* Cd₂SiO₄ (space group Fddd, #70): vdW-DF3-opt2 bulk modulus B_0 122 GPa [lab value: bulk modulus = 119.5 GPa (by diffraction, on a single crystal)]
* AgIn3Sb2Te2 (space group P-4m2): r2SCAN+SOC (remark: The undoped crystal's own electrons and holes change the coefficient by 10 μV/K or more up to 10¹⁹ per cm³ at 300 K, up to 10¹⁹ at 600 K and up to 10²⁰ at 900 K, and the second set's often at heavier doping and lower temperature too. Those values, of which some even have their sign reversed, hang on the gap, and on giving electrons and holes the same relaxation time. r2SCAN usually makes a gap too narrow. HSE06 gives these bands a gap of 0.27 eV) S (undoped, 300 K) -78 μV/K, S (undoped, 600 K) -72 μV/K, S (undoped, 900 K) -88 μV/K
* Sn₂O(SO₄) (space group P4̄2₁c, #114), F dopant on an O site (F_{O}), Wyckoff 8e, x = 0.15, y = 0.32, z = 0.44: hybrid DFT (HSE06) (+/-) level relative to the valence band maximum 1.83 eV, (+/-) level's depth below the conduction band minimum 2.76 eV
* MgTi2Si4O12 (space group P1): r2SCAN+U antiferromagnetic transition temperature 3.4 K, mean-field estimate of the ordering temperature 37 K, Curie–Weiss temperature -27 K, magnon band width 14 meV, fastest spin-wave speed 4.8 km s⁻¹, slowest spin-wave velocity v_sw 0.83 km s⁻¹
* InPO₄ (space group I4₁/amd, #141): DFT (r2SCAN) harmonic mean of the directional hole effective masses 4.296 m₀, G_H 68.33 GPa, modulus of elasticity (Hill average) 179.9 GPa, elastic stiffness coefficient c11 262.7 GPa, elastic stiffness coefficient c12 44.02 GPa, elastic stiffness coefficient c13 133.8 GPa
* RbAuBr₂Cl (space group I4/mmm, #139): r2SCAN+rVV10 energy above the convex hull 0.0 meV per atom, cohesive energy E_c 2.84 eV/atom, mass density 5.13 g/cm^3, ΔH_f (incl. SOC) -1.056 eV/atom
* Si(100) with a Mo₃Si overlayer: r2SCAN with HSE06 band edges n-type Schottky barrier 0.553 eV, p-type Schottky barrier 0.566 eV
* Hf₂Pd₃ (space group C2/m, #12): DFT (r2SCAN) DOS at the Fermi level (SOC included) 0.44 per eV per atom